DFT results

DFT (r2SCAN) gives tetragonal AlMn (space group I4_1/amd) an ε2^inter(0.5 eV) of 31, an ε2^inter(0.75 eV) of 32, an ε2^inter(1 eV) of 30, an ε2^inter(1.25 eV) of 27, an ε2^inter(1.5 eV) of 23 and an ε2^inter(2 eV) of 17.

DFT (r2SCAN) predicts that cubic ZnNiMgSc (space group F-43m) has a volume-normalized absorption cross section of a small nanosphere in water (400–700 nm) of 23 μm²/μm³ and a volume-normalized absorption cross section of a small nanosphere in water (700–1350 nm) of 6.7 μm²/μm³.

hybrid DFT (HSE06) predicts that the In–H complex (In_Hf–H_i) in baddeleyite-type HfO2 has a donor level (+/0) above Ev of 0.39 eV, a donor level (+/0) below Ec of 5.30 eV, a transition level (0/2-) above Ev of 4.36 eV and a transition level (0/2-) below Ec of 1.33 eV.

DFT (r2SCAN) predicts that tetragonal PtNiSi2 (space group P4mm) has an elastic shear modulus of 79.2 GPa, a Young's modulus of 208 GPa, a Poisson ratio (ν) of 0.31, a mass density of 9.86 g/cc, a bulk modulus B of 180 GPa and a universal elastic anisotropy index of 1.9.

MACE-MPA-0 (machine-learned potential) predicts that monoclinic AlGaSc2N4 (space group C2/m) (remark: without LO-TO splitting) has a highest-frequency Γ mode without LO–TO splitting of 609 cm^-1.

r2SCAN+U gives monoclinic Cu3O5B (space group P2_1/c) a largest atom-resolved magnetic moment of 0.67 μ_B, a μ0M of 0.00 T and a min(E_non-FM) − EFM of -9 meV per magnetic atom.

HSE06 with spin–orbit coupling gives hole-type charge carriers in monoclinic NbYCa2O6 (space group P2_1/c) a Seebeck coefficient α for a doping density of 1e+18/cm³ at 900 K of 864 uV/K, a Seebeck coefficient α for a doping density of 1e+19/cm³ at 900 K of 665 uV/K, a Seebeck coefficient α for a doping density of 1e+20/cm³ at 900 K of 467 uV/K and a Seebeck coefficient α for a doping density of 1e+21/cm³ at 900 K of 269 uV/K.

DFT (r2SCAN) gives rhombohedral ZnPtPd2Sc4 (space group R-3m) a volume per atom of 18.0 Å3/atom.

r2SCAN+rVV10 predicts that the cubic AlAs(110)/cubic Ba2MgWO6(100) interface, fit 3 has a work of interfacial separation of 1.06 J m-2, a minimum interfacial distance of 1.79 Å and an interface dipole of 1.51 eV.

r2SCAN+rVV10 predicts that Zn(0001)/Ta-terminated Ta2N(0001) (ε-Fe2N type) has a work of separation (WoS) of 3.30 J m-2, a W_adh (upper limit 2 × metal surface energy) of 1.15 J m-2, a wetting angle of 0 degrees and a separation between the metal and substrate slabs of 1.97 Å.

r2SCAN+rVV10 predicts that tetragonal ReK2OBr5 (space group I4mm) has a formation energy from the elements of -1.28 eV per atom.

DFT (r2SCAN) predicts that monoclinic In5Ag2Y4 (space group P2/m) (remark: metallic, and in good metals electrons carry most of the heat) has a Pugh's ratio B/G of 2.13, a speed of longitudinal sound waves of 3.87 km/s, a shear wave velocity of 2.08 km/s, a Debye sound velocity vD of 2.32 km/s, a Debye temperature of 237 K and a κph,min of 0.52 W/(m·K).

r2SCAN+rVV10 gives Ni(111)/LaOCl(001) (matlockite type) (remark: this method failed a lab check: a work of adhesion's change between two substrates) a work of separation (WoS) of 0.630 J m-2, a W_adh (upper limit 2 × metal surface energy) of 0.628 J m-2 and a wetting angle of 138 degrees.

HSE06 with spin–orbit coupling predicts that hole-type charge carriers in tetragonal Bi2Ca4Te (space group I-42d) has a Seebeck coefficient α for a doping density of 1e+18/cm³ at 600 K of 448 uV/K, a Seebeck coefficient α for a doping density of 1e+19/cm³ at 600 K of 262 uV/K and a Seebeck coefficient α for a doping density of 1e+20/cm³ at 600 K of 119 uV/K.

DFT (r2SCAN) predicts that monoclinic Ga4NP2As (space group Pm) has a volume per atom of 18.3 Å3/atom.

r2SCAN+rVV10 gives tetragonal TiTl2Cl5F (space group I4mm) a conduction-band effective mass of 2.20 m₀.

DFT (r2SCAN) predicts that monoclinic Ga4Cu2Sr3 (space group C2/m) has an average QTAIM atomic volume of Sr of 20.7 Å^3, an average QTAIM atomic volume of Cu of 21.8 Å^3 and an average QTAIM atomic volume of Ga of 27.0 Å^3.

DFT (PBEsol) predicts that Sc2N (space group I41/amd) has a B0 of 119 GPa.

DFT (r2SCAN) gives tetragonal IrNdSi3 (space group I4mm) (remark: metallic, and in good metals electrons carry most of the heat) an electronic thermal conductivity from the Wiedemann–Franz law at room temperature of 26 W/(m·K), a Pugh's ratio B/G of 1.93, a speed of longitudinal sound waves of 5.37 km/s, a shear wave velocity of 2.98 km/s, a Debye sound velocity vD of 3.32 km/s, a Debye temperature of 379 K and a κph,min of 0.93 W/(m·K).

DFT (r2SCAN) gives orthorhombic TiAl4GeO10 (space group Amm2) a conduction-band effective mass of 4.24 m₀.

r2SCAN with HSE06 band edges predicts that the F vacancy in tetragonal HoNaRb2F6 (space group I4/m) (reduced coordinates (0, 0, 0.26), position 4e) has a zero-phonon energy for hole capture at a centre of charge 0 of 7.03 eV, a structural relaxation energy after a defect of charge 0 captures a hole of 1.67 eV, a ⟨ħω⟩ (h⁺ capture, initial q = 0) of 32 meV, a lower bound on the Huang–Rhys factor S for hole capture in charge state 0 of 52.3, a classical nonradiative hole-trapping barrier (defect charge 0 before capture) of 4.29 eV and a vertical emission energy for radiative hole capture by the 0 state of 5.36 eV.

r2SCAN+rVV10 predicts that monoclinic SnCdCs2Se4 (space group C2/c) has a volume per atom of 35.5 Å3/atom.

DSH gives trirutile-type Ta2MgO6 (-4.5% biaxial strain in (001), no Poisson relaxation) a computed direct band gap of 5.770 eV. Experimentally, unstrained Ta2MgO6 (P42/mnm) has a band gap of 4.28 eV (absorption edge in optical transmission).

DFT (r2SCAN) predicts that trigonal Co8Nb3Hf (space group P3m1) has a net magnetization of 1.00 Bohr magnetons per atom.

DFT (r2SCAN) gives tetragonal Pt2ScSi2 (space group P4/nmm) an elastic shear modulus of 49.4 GPa, a Young's modulus of 135 GPa, a Poisson ratio (ν) of 0.37, a mass density of 10.1 g/cc, a bulk modulus B of 172 GPa and a universal elastic anisotropy index of 0.67.

DFT (r2SCAN) gives monoclinic Cd2K2O3 (space group P2_1/c) an elastic shear modulus of 17.9 GPa, a Young's modulus of 48.4 GPa, a Poisson ratio (ν) of 0.35, a mass density of 4.58 g/cc, a bulk modulus B of 53.9 GPa and a universal elastic anisotropy index of 0.63.

DFT (r2SCAN) gives monoclinic Hg2AgBa2RbSe2S2F2 (space group C2/m) a volume per atom of 26.5 Å3/atom.

r2SCAN+rVV10 gives monoclinic CdPuO8Te2 (space group C2/m) a b-axis hole effective mass of 4.5 m₀, a mh* at 31° from [101] of 7.7 m₀ and a mh* at 18° from [10−1] of 16 m₀.

DFT (r2SCAN) predicts that monoclinic SnGa3Zn (space group P2_1/m) has a ρλ product along the least favorable axis of 17.7 ×10⁻¹⁶ Ω m².

r2SCAN+rVV10 shifted to the HSE06 gap gives low-temperature GeS2 (space group Fdd2) an a-axis refractive index at 589 nm of 2.38, an index of refraction along b at a wavelength of 589 nm of 2.38 and a refractive index along the c axis at 589 nm of 2.32. As measured, it has a refractive index of 2.3 (orthorhombic, single crystal, greatest principal value, yellow light).

DFT (r2SCAN) predicts that orthorhombic Ru3La2Si5 (space group Ibam) has a closest Ru–Si contact distance of 2.45 Å and a closest La–Si contact distance of 3.04 Å.

DFT (r2SCAN) predicts that orthorhombic AlRh5 (space group Cmmm) has a n(Rh 4d) per atom summed over filled states of 8.2, a band center ε_4d − EF of occupied Rh states of -2.88 eV, a n(Al 3p) per atom summed over filled states of 2.1 and a band center ε_3p − EF of occupied Al states of -4.02 eV.